Compound, Space group, Case, experimental value, Theory, Remark, Orientation-averaged linear thermal expansion coefficient αL(300 K) [ppm/K], Grüneisen coefficient at a temperature of 300 K, Cp at 300 K [J/(mol K)], Third-law entropy at 298.15 K [J/(mol K)]
B2 YZn, -, P = 2 GPa, -, PET-OMAD-S (machine-learned potential), -, 11.62, 1.222, 49.10, 82.96
CaMoO4, I41/amd, -, "CaMoO4 (I41/a): Grüneisen parameter 0.884 (293 K, Hill average from single-crystal elastic constants), heat capacity 114.3 J/(mol K) (298.15 K, low-temperature calorimetry), standard entropy 122.6 J/(mol K) (single crystal, 298 K); CaMoO4 (scheelite, I41/a): linear thermal expansion coefficient 15.9 10⁻⁶/K (polycrystal, 298 to 1123 K, dilatometry)", PET-OMAD-S (machine-learned potential), -, 8.946, 0.934, 115.86, 136.98
H6Rb2Si, Fm-3m, -, -, DFT (LDA), doubtful, 29.71, 1.507, 108.45, 136.71
rutile HfO2, -, -, "HfO2 (P21/c): heat capacity 60.3 J/(mol K) (298.15 K, evaluated compilation); HfO2 (monoclinic, P21/c): standard entropy 59.4 J/(mol K) (298 K); HfO2 (phase not stated): linear thermal expansion coefficient 5.9 10⁻⁶/K", DFT-PBEsol, -, 2.468, 0.646, 57.78, 60.84
B8TiY3, P6/mmm, -, -, DFT-r2SCAN, -, 6.387, 1.350, 211.7, 171.2
Ir6MoV, Fm-3m, -, -, PET-OMAD-S (machine-learned potential), -, 7.484, 2.709, 193.36, 267.20
As3P5Ta4, P1, -, -, PET-OMAD-S (machine-learned potential), -, 6.187, 1.217, 270.5, 316.4
BCu2GaSe4, I-4, -, -, DFT-PBEsol, -, 8.379, 1.068, 180.96, 254.24
CsCl-type AgSc, -, -, -, DFT-PBEsol, -, 13.88, 1.806, 50.48, 83.22
Rh3Ru, Pm-3m, -, -, PET-OMAD-S (machine-learned potential), -, 8.327, 2.479, 95.52, 119.96
IrRuSc2, P4/mmm, -, -, PET-OMAD-S (machine-learned potential), -, 9.032, 1.724, 94.16, 122.96
B1 CaSe, -, -, "heat capacity 11.5 cal/(mol K) (298.15 K), standard entropy 69.1 J/(mol K) (298 K)", PET-OMAD-S (machine-learned potential), -, 15.11, 1.402, 48.54, 70.66